| Formula | Symmetry | System | Functional | Remark | Result | lab value |
|---|---|---|---|---|---|---|
| B2 ZrRu | Pm-3m | - | LAK | - | V/N 18 Å³/atom | volume 17.21 Å³/atom (diffraction) |
| AuPd2In | P-3m1 | - | PET-MAD-S 1.6 (machine-learned potential) | - | minimum optical phonon frequency ω_min at the Γ point (imaginary modes negative) 69.30 1/cm | - |
| L10 NiCu | P4/mmm | - | PBE | - | minimum optical phonon frequency ω_min at the Γ point (imaginary modes negative) 184.2 1/cm | - |
| Cs3LiF4 | Pm-3m | - | PBEsol | - | one-third of the trace of the high-frequency dielectric tensor 2.332; orientationally averaged refractive index in the long-wavelength limit 1.527; Δn (ne − no) 0.000 | - |
| CaPa2N4 | Fd-3m | - | r²SCAN | - | electronic contribution to the dielectric constant 6.33; min ω_opt(Γ) 73 1/cm; max. Gamma-point phonon frequency (incl. LO/TO splitting) 610 1/cm | - |
| tetragonal platinous sulfide | - | - | SCAN | - | calculated E_gap 0.8 eV | band gap 0.64 eV (tetragonal, B17, polycrystal, thermal gap, p-type) |
| beryllium aluminium oxide | Pnma | - | HSE06 | - | calculated direct gap Eg^dir 8.38 eV; calculated density 3.72 g cm⁻³; energy relative to the most stable decomposition products -17 meV per atom | band gap 9.0 eV (approximate value), density 3.7 g/cm³ (chrysoberyl, from specific gravity) |
| K2MnPt2 | Ibam | - | r²SCAN | - | calculated direct gap Eg^dir 0.49 eV | - |
| ZnPt(CN)4 | P42/mcm | - | r²SCAN | - | calculated density 3.14 g cm⁻³; energy relative to the most stable decomposition products 225 meV per atom; crystal binding energy relative to isolated atoms 5.58 eV per atom | - |
| natrolite (Na2Al2Si3O10·2H2O) | - | - | HSE06 | - | calculated E_gap 6.4 eV | - |
| zinc monoselenide | - | - | G0W0 with the Wannier-Mott model (from r²SCAN) | - | lowest direct exciton energy (G0W0+BSE) 2.74 eV | - |
| perovskite sodium metaantimonate | Pnma | - | PBEsol | - | calculated E_gap 1.5 eV | NaSbO3 (ilmenite, R-3): band gap 3.6 eV |
| Sn2Sb2Te3Se2 | P-3m1 | - | r²SCAN+rVV10 | - | formation enthalpy -0.2 eV per atom | - |
| Pb5O4S | P4/nmm | - | r²SCAN | - | high-frequency dielectric constant ε∞ (r2SCAN) 7.12 | - |
| Ag3FeCl6 | C2/m | - | r²SCAN+rVV10 | - | calculated direct gap Eg^dir 0.70 eV | - |
| AgIn3Se5 | C222 | - | r²SCAN+rVV10 | - | effective mass of electrons 0.13 m_e | - |
| rosiaite-type calcium metaantimonate | - | - | PBEsol | - | V/N 13 Å³/atom | volume 13.27 Å³/atom (294 K, diffraction) |
| barium diazenide | C2/c | - | r²SCAN+D3, from the optical spectrum | - | plasma frequency ωp of the free electrons 4.73 eV | - |
| ZrW2 | Fd-3m | +1% biaxial strain in the (110) plane | EAM (force field) | - | energy difference ΔE with respect to the unstrained lattice 4.250 meV per atom; average in-plane stress (σxx + σyy)/2 (tensile > 0) 3.638 GPa | - |
| Fe3CoP2 | Amm2 | - | r²SCAN | - | maximum on-site magnetic moment 2.41 Bohr magnetons; magnetization 0.98 T; Fermi-level spin polarization magnitude 16 %; ferromagnetic stabilization energy relative to the lowest competing magnetic order 57 meV per magnetic atom | - |
| Cs4Fe2O3Se2 | P-3m1 | - | r²SCAN+rVV10 | - | formation enthalpy -1.5 eV per atom | - |
| B2 CuZn | - | +2% biaxial (111) strain at constant perpendicular cell length | r²SCAN | without LO-TO splitting | maximum zone-center phonon frequency (no LO-TO splitting) 203 1/cm | - |
| orthorhombic EuNbO3 | - | - | r²SCAN | - | calculated density 7.51 g cm⁻³; energy relative to the most stable decomposition products 22 meV per atom; crystal binding energy relative to isolated atoms 6.49 eV per atom; electronic density of states at the Fermi level N(EF) 0.33 per eV per atom | - |
| nickelous iodide | Pnma | - | r²SCAN+rVV10 | - | V/N 29 Å³/atom | - |
| rock-salt NaBr | Fm-3m | at 4 GPa | GW (G0W0@PBE) | - | calculated E_gap 7.0 eV | NaBr (Fm-3m) at ambient pressure: band gap 7.1 eV |
| hexagonal niobium diboride | - | - | r²SCAN | - | electronic density of states near the Fermi level (within about 0.2 eV) 0.331 states/eV per atom; average electron speed at the Fermi level 8.470 10⁵ m/s | - |
| Ba4F4BrClI2 | I4mm | - | SevenNet-l3i5 (machine-learned potential) | - | V/N 29 Å³/atom | - |
| potassium vanadium trioxide | C2/c | - | r²SCAN+U | - | calculated density 2.70 g cm⁻³; energy relative to the most stable decomposition products 6 meV per atom | KVO3 (orthorhombic, Pbcm): density 2.9 g/cm³ (directly measured) |
| NbMo | Pm-3m | - | r²SCAN | without LO-TO splitting | maximum zone-center phonon frequency (no LO-TO splitting) 255 1/cm | - |
| Lu3BC | Pm-3m | - | r²SCAN | - | shear modulus 85 GPa; modulus of elasticity in tension 198 GPa | - |
| BaAl2Ge2O8 | R-3 | - | HSE06 | - | calculated direct gap Eg^dir 5.65 eV | - |
| AlSb | F-43m | +3% biaxial strain in the (001) plane | r²SCAN | - | energy difference ΔE with respect to the unstrained lattice 13.78 meV per atom; average in-plane stress (σxx + σyy)/2 (tensile > 0) 2.415 GPa | - |